DFT results

Mg₃Au₅ intermetallic (space group P4/mmm) by r²SCAN -> reflectance at a wavelength of 450 nm 65 %, reflectance at a wavelength of 550 nm 80 %, reflectance at a wavelength of 633 nm 84 %, reflectance at a wavelength of 650 nm 84 %
TiTaPdAu intermetallic (space group P4mm) by r²SCAN -> mean imaginary part of the interband dielectric function from 800 to 2500 nm 23
Mn2NiSn (space group F-43m) by PET-OMat-S (machine-learned potential) (remark: not the ground state) -> min. optical phonon freq. at Γ (imag. as negative) 161.0 cm^-1
SbNbO₄ (space group I4₁/a) by r²SCAN+D3(BJ)-ATM -> volume 13 Å3/atom [experimental value: SbNbO4 (Pna21): volume = 13.47 Å³/atom (diffraction)]
U₂Co₃Si (uranium cobalt silicide) (space group P6₃/mmc) by r²SCAN -> average energy of a set of vacancies 2.11 eV
CdZn₃O₄ (cadmium zinc oxide) (space group R3m), (112̄0) in-plane biaxial strain of -1.6% by DFT-LDA (remark: doubtful: the gap is so narrow that the bands may be crossed or inverted) -> calculated electronic band gap 0.1 eV [experimental value: CdZn3O4 (alloy, P63mc): band gap = 2.46 eV (film, near-band-edge luminescence)]
AmS₂Cl₂ (space group C2/m) by r²SCAN+rVV10 shifted to the HSE06 gap -> static index of refraction (electronic only) 3.02, electronic part of the relative permittivity (ε_el) 9.10, long-wavelength Δn 0.848, birefringence Δn at 589 nm 0.874, lowest photon energy with direct absorption coefficient α_dir ≥ 1 μm⁻¹ 0.74 eV
La4CuGa (space group P21/m) by r²SCAN -> abs. cross section per particle volume (small sphere in water, 400–700 nm) 17 μm²/μm³, abs. cross section per particle volume (small sphere in water, 700–1350 nm) 3.8 μm²/μm³
anti-rutile Ti₂N, temperature: 600 K by r²SCAN -> 3rd-order/2nd-order force ratio in percent for thermal displacements with classical statistics 18, four-phonon percentage of the total scattering rate of heat-carrying phonons 7, 100 × κ_C/(κ_P + κ_C) 0.00
TlCuZrTe2Se (space group Cmcm) by r²SCAN+rVV10 -> formation energy relative to the convex hull 0.0 meV per atom, cohesive energy per atom 4.16 eV atom⁻¹, calculated density 7.36 g/cm³, formation energy with SOC -0.768 eV atom⁻¹
PdInGa2 (space group Cmcm) by r²SCAN -> Fermi-level density of states 0.25 per eV per atom
MnP-type NiSi (space group Pnma) by r²SCAN -> mean imaginary part of the interband dielectric function from 800 to 2500 nm 13
rock-salt ZrN (space group Fm3̄m), As at infinite dilution by r²SCAN (remark: it replaces N; with a chemical potential of -3.43 eV for the replaced atom) -> dissolution energy from the elemental solute 1.36 eV
MoRhP2 (space group P63/mmc) by r²SCAN -> reflectance at a wavelength of 450 nm 52 %, reflectance at a wavelength of 550 nm 53 %, reflectance at a wavelength of 633 nm 49 %, reflectance at a wavelength of 650 nm 48 %
InTe₂ (indium telluride) (space group Cmcm) by HSE06+D3(BJ) -> calculated electronic band gap 0.0 eV
KFe(SeO₄)₂ (space group C2/m) by HSE -> calculated electronic band gap 3.9 eV
Sr2Pd6As (space group C2/m) by r²SCAN -> unscreened Drude plasma frequency ħω_p 3.69 eV, smallest principal value of unscreened ħω_p 3.18 eV, plasmonic quality factor −ε_1/ε_2 at 633 nm 0.20, α_s (opaque sample) 44 %, luminous transmittance T_lum for a 10 nm thin film 35 %, energy width ΔE of the hyperbolic window 0.00 eV
HfZrSi2O8 (space group I-4m2) by r²SCAN (remark: signs depend on the cell's orientation) -> piezoelectric matrix element d15 (strain-charge form) 0.2 pC/N, piezoelectric matrix element d31 (strain-charge form) 0.0 pC/N
CuAu₇Ag₂ intermetallic (space group C2) by EAM (force field) -> incompressibility 153 GPa
SrCaZnSbAs (space group Cmc21) by r²SCAN+rVV10 -> hole effective mass along a 0.27 m_e, m_h* along b 0.90 m_e, c-axis hole effective mass 1.4 m_e
LiFePO4 (space group Pnma) by HSE -> calculated electronic band gap 4.1 eV
Rb₄Y₃ScS₈ (rubidium yttrium scandium sulfide) (space group R3̄m) by HSE -> calculated electronic band gap 3.1 eV
La₄RuRh intermetallic (space group P2₁/c) by r²SCAN -> electron occupation of the 4d subshell per rhodium atom 8.3, DOS-weighted average of E − E_F over occupied Rh 4d states -2.83 eV
AsTeSe₃ glass by r²SCAN+rVV10 (remark: a learned potential made the glass; this method failed its lab check; its conductivities tend to be low) -> Allen–Feldman thermal conductivity κ_AF at T = 100 K 0.133 W m-1 K-1, Allen–Feldman thermal conductivity κ_AF at T = 150 K 0.138 W m-1 K-1, Allen–Feldman thermal conductivity κ_AF at T = 200 K 0.141 W m-1 K-1, Allen–Feldman thermal conductivity κ_AF at T = 250 K 0.142 W m-1 K-1, Allen–Feldman thermal conductivity κ_AF at T = 400 K 0.143 W m-1 K-1, Allen–Feldman thermal conductivity κ_AF at T = 500 K 0.144 W m-1 K-1
La₄InSi₃ (lanthanum indium silicide) (space group Pmm2) by r²SCAN -> volume 28 Å3/atom
CoSn(BO3)2 (space group R-3) by Boltzmann equation in r²SCAN+U -> coherence fraction κ_C/κ_L at room temperature (r2SCAN+U, BTE) 1.51 %, average phonon linewidth-to-frequency ratio at room temperature from the Boltzmann transport equation with r2SCAN+U 0.92 %
Cs₂KBiCl₆ (cesium potassium bismuth chloride) (space group P2₁/c) by r²SCAN+rVV10 -> magnitude of C_Q(K) 0.472 MHz, highest K NQR frequency 0.246 MHz, EFG V_zz (Bi) -1.18 ×10²¹ V/m², Bi-site field-gradient asymmetry parameter 0.94, magnitude of C_Q(Bi) 12.0 MHz, highest Bi NQR frequency 1.86 MHz
MgZn7O8 (space group P3m1), (10-10) surface, ending in Zn2O2 over Zn2O2 and Zn2O2, from the bulk band edges by r²SCAN -> conduction band minimum below the vacuum level 4.8 eV
Ba₂Pt₆BAs (space group R3̄m) by r²SCAN -> DOS at E_F with SOC 0.41 per eV per atom
Pd₁₂Au₃Al intermetallic (space group P4/mmm) by r²SCAN -> volume magnetization μ_0M 0.022 T, spin polarisation P(E_F) -8 %
LuIrSn (space group P-62m) by r²SCAN, with independent particles -> film k at 193 nm 2.21, refractive index n of the film at 193 nm 1.55, absorber thickness for OD = 3 at λ = 193 nm 49 nm
Ba₂Ca₂Au₄As₃P (space group Cm), pressure: 2 GPa by HISS -> calculated electronic band gap 0.0 eV